[HSE06] Na2S6Sc2Te (C2/m, No. 12): calculated minimum direct energy gap = 2.83 eV, calculated band gap with SOC = 2.65 eV, calculated E_g^dir (with SOC) = 2.67 eV
[r2SCAN-L] RuSe2 (ruthenium selenide) (Pa-3, No. 205): calculated minimum direct energy gap = 0.68 eV
[HSE06] AgO4P (C2/c, No. 15): calculated minimum direct energy gap = 2.38 eV, calculated band gap with SOC = 2.39 eV
[HSE06] CeKSSe (R3m, No. 160): calculated minimum direct energy gap = 3.16 eV
[r2SCAN] KTl(SeH)2 (I4/m): calculated minimum direct energy gap = 2.13 eV, calculated band gap with SOC = 1.88 eV
[HSE06] Ra2MnMoO6 (Fm-3m): calculated minimum direct energy gap = 2.71 eV, calculated band gap with SOC = 2.71 eV
[r2SCAN] TlAg2GaF6 (thallium silver gallium fluoride) (R-3, No. 148): calculated minimum direct energy gap = 3.45 eV, calculated band gap with SOC = 3.13 eV
[HSE06] Tl3MgIn3Br8 (thallium magnesium indium bromide) (R-3m, No. 166): calculated minimum direct energy gap = 2.41 eV, calculated band gap with SOC = 2.27 eV, calculated E_g^dir (with SOC) = 2.27 eV
[HSE06] GeS (Pnma, No. 62): calculated minimum direct energy gap = 1.16 eV, calculated band gap with SOC = 1.06 eV; vs experiment: GeS (B16, Pnma): band gap 1.77 eV; GeS (layered orthorhombic, Pnma): smallest direct gap 1.66 eV (nanostructure, 300 K, photoluminescence)
[HSE06] Nd2O2S (P-3m1, No. 164) (remark: 4f levels left out): calculated minimum direct energy gap = 4.48 eV
[HSE06] orthorhombic perovskite O3PbZr (Pbam, No. 55): calculated minimum direct energy gap = 3.86 eV
[HSE06] Mg4Mo2O9 (magnesium molybdenum oxide) (C2/c, No. 15): calculated minimum direct energy gap = 1.92 eV, calculated band gap with SOC = 1.84 eV, crystallographic density D_x = 4.53 g/cc